{"compound": "Co₂FeHfB", "space_group": "P4/mmm", "method": "r2SCAN", "L* value": 77, "redness (a*)": -2, "b* (CIELAB color)": -3, "C* (CIELAB color)": 3}
{"compound": "Co₂ThSi₂", "space_group": "I4/mmm", "method": "r²SCAN with spin–orbit coupling", "Th orbital moment for magnetization along the c axis [μ_B]": -0.002, "Co orbital moment for magnetization along the c axis [μ_B]": 0.035, "Co orbital moment for magnetization along the a axis [μ_B]": 0.040}
{"compound": "Sc2CrSbO8", "space_group": "Cmmm", "method": "r²SCAN+U", "effective hole mass along the crystallographic c axis [m_0]": 1.6, "hole effective mass along [010] [m_0]": 2.1, "hole effective mass along the a axis [m_0]": 2.5}
{"compound": "TaGeSb", "space_group": "P4/nmm", "method": "PBEsol", "electronic density of states near the Fermi level (within about 0.2 eV) [states/eV per atom]": 0.296}
{"compound": "IrRu₄Zr₅", "space_group": "P4/mmm", "method": "r2SCAN", "small-sphere absorption in water over the 400–700 nm range [μm²/μm³]": 11, "small-sphere absorption in water over the 700–1350 nm range [μm²/μm³]": 5.2}
{"compound": "BiSiTe₃", "space_group": "P3̄1m", "method": "HSE06", "calculated direct gap Eg^dir [eV]": 1.26, "observed": "BiSiTe3 (R-3): band gap = 0.25 eV (infrared absorption edge)"}
{"compound": "lithium cyanide (LiCN)", "space_group": "Pnma", "method": "PET-OMAD-S (machine-learned potential)", "Voigt–Reuss–Hill shear modulus [GPa]": 4.96, "Young's modulus (Voigt–Reuss–Hill average) [GPa]": 11.87, "Poisson's ratio from the Hill-averaged bulk and shear moduli": 0.196, "polycrystalline P-wave velocity [km/s]": 3.490, "transverse sound velocity vt of the polycrystalline aggregate [km/s]": 2.146, "elastic Debye temperature θD [K]": 274.6}
{"compound": "PdZnF6", "space_group": "R-3", "method": "G0W0+BSE", "lowest dipole-allowed exciton energy [eV]": 3.756}
{"compound": "SbB2O4F", "space_group": "P32", "system": "at 300 K", "method": "r2SCAN", "third- to second-order force ratio F3/F2 in percent at classical thermal displacements": 11, "Γ_4ph as a percentage of Γ_total for heat-carrying phonons": 14, "percentage contribution of tunneling to thermal conductivity": 13}
{"compound": "Lu₂La₂SiGeO", "space_group": "P4/mmm", "system": "m/n superlattice, m = 2, n = 2", "method": "SevenNet-l3i5 (machine-learned potential)", "bulk modulus B [GPa]": 94}
{"compound": "Pm₂PrCe₃N₆", "space_group": "C2/m", "method": "r2SCAN", "Ce 5d PDOS per atom integrated over occupied states": 1.6, "mean energy of the filled cerium 5d states measured from the Fermi level [eV]": -2.91, "Ce 4f PDOS per atom integrated over occupied states": 1.0, "mean energy of the filled cerium 4f states measured from the Fermi level [eV]": -1.13, "Pr 5d PDOS per atom integrated over occupied states": 1.6, "mean energy of the filled praseodymium 5d states measured from the Fermi level [eV]": -2.62}
{"compound": "HfAgF₅", "space_group": "Immm", "system": "p-type carriers", "method": "r²SCAN with spin–orbit coupling", "Seebeck coefficient (1e+18 cm⁻³ doping, 900 K) [μV/K]": 826, "Seebeck coefficient (1e+19 cm⁻³ doping, 900 K) [μV/K]": 628, "Seebeck coefficient (1e+20 cm⁻³ doping, 900 K) [μV/K]": 429, "Seebeck coefficient (1e+21 cm⁻³ doping, 900 K) [μV/K]": 227}
{"compound": "Ba2Pt3CuSi4", "space_group": "P-4m2", "method": "r2SCAN", "unscreened free-carrier plasma energy ħω_p [eV]": 4.40, "minimum unscreened plasma energy over polarizations [eV]": 3.19, "first (lowest) plasmon energy [eV]": 12.53, "plasmonic FOM (−Re ε/Im ε) at 633 nm": 0.63, "solar energy absorption of an opaque layer [%]": 39, "daylight transmittance of a 10 nm film [%]": 37}
{"compound": "Al₅K₃Te₈", "space_group": "C2", "method": "r²SCAN+rVV10", "crystal density [g/cc]": 4.23, "cohesive energy of the solid [eV atom⁻¹]": 3.35}
{"compound": "ZnRh₂TiLa", "space_group": "I4̄m2", "method": "r2SCAN", "electronic density of states near the Fermi level (within about 0.2 eV) [states/eV per atom]": 0.617}
{"compound": "SnTaLa", "space_group": "P4/nmm", "method": "r2SCAN", "average imaginary part of the interband relative permittivity (800–2500 nm)": 17}
{"compound": "NiTi(PO4)2", "space_group": "R3", "method": "r²SCAN+U and HSE06", "max. longitudinal piezo coefficient e [C/m²]": 0.19, "piezoelectric coefficient d33 maximized over crystal orientation [pC/N]": 1.2, "largest shear piezoelectric strain coefficient [pC/N]": 2.2, "absolute hydrostatic piezoelectric constant dh [pC/N]": 0.8, "maximum g33 over all directions [mV m/N]": 13.1, "square of the maximum thickness-mode electromechanical coupling factor [%]": 0.2}
{"compound": "Ca2GaSi3", "space_group": "Imm2", "method": "r2SCAN", "ΔHf [eV atom⁻¹]": -0.46}
{"compound": "diamond-cubic germanium", "system": "(Hᵢ–B_{Ge}) defect complex", "method": "HSE06", "total magnetic moment in charge state 0 [μ_B]": 0}
{"compound": "YLuRbSbO₆", "space_group": "C2", "method": "r²SCAN0", "calculated band gap Eg [eV]": 6.08}
{"compound": "defect chalcopyrite zinc thiogallate", "system": "Li_{Zn}", "method": "r²SCAN with HSE06 band edges", "remark": "further charges may be stable", "number of unpaired spins in charge state 0": 1, "number of unpaired spins in charge state -1": 0.00}
{"compound": "Fe₃Sr₂O₆Te", "space_group": "I4/mmm", "method": "HSE06", "largest atomic magnetic moment [μ_B]": 3.70, "magnetic polarization J [T]": 0.00, "magnetic energy difference ΔE = E_other − EFM (lowest-energy other order) [meV per magnetic atom]": -336}
{"compound": "PtPd₃Ca₂", "space_group": "R3̄m", "method": "r2SCAN", "3d-projected local density of states at the Fermi level per eV per calcium atom": 0.18, "4d-projected local density of states at the Fermi level per eV per palladium atom": 0.50, "5d-projected local density of states at the Fermi level per eV per platinum atom": 0.60}
{"compound": "PdKSb₂", "space_group": "R3m", "method": "r²SCAN+rVV10", "small-sphere absorption in water over the 400–700 nm range [μm²/μm³]": 19, "small-sphere absorption in water over the 700–1350 nm range [μm²/μm³]": 6.3}